First-principles data

CuCd(AsO4)(OH) (Pnma); r²SCAN+U; compression modulus: 103 GPa
WP2 (No. 12); PET-OMAD-S (machine-learned potential); compression modulus: 188 GPa; vs experiment: WP2 (Cmc21): bulk modulus 234 GPa (equation-of-state fit to compression data)
FeNiHTeO6 (No. 4); r²SCAN+U; compression modulus: 156 GPa
Y5PTe4 (No. 139); r²SCAN+rVV10; compression modulus: 67 GPa
ZB InAs; revPBE+D3; compression modulus: 55 GPa; vs experiment: bulk modulus 58 GPa (cubic)
IrFe2O6 (No. 136); r²SCAN+U; compression modulus: 199 GPa
DyNiP (P63/mmc); r²SCAN; compression modulus: 135 GPa
ordered Hf0.25Zr0.75O2 (No. 2); r²SCAN; compression modulus: 193 GPa
NbBiSe2 (No. 166); r²SCAN; compression modulus: 66 GPa
Zr4C3P (Pm-3m); LDA; compression modulus: 213 GPa
orthorhombic TiGd2O5; r²SCAN; compression modulus: 142 GPa
CoTaZr (No. 69); r²SCAN; compression modulus: 178 GPa
SnHgCu2S2Se2 (No. 42); PET-OMAD-S (machine-learned potential); compression modulus: 65 GPa
C6H16Cl2N2O3 (No. 4); r²SCAN+rVV10; compression modulus: 20 GPa
InMgSr4 (No. 123); r²SCAN; compression modulus: 18 GPa
Ga4AgPt3La2 (No. 115); r²SCAN; compression modulus: 118 GPa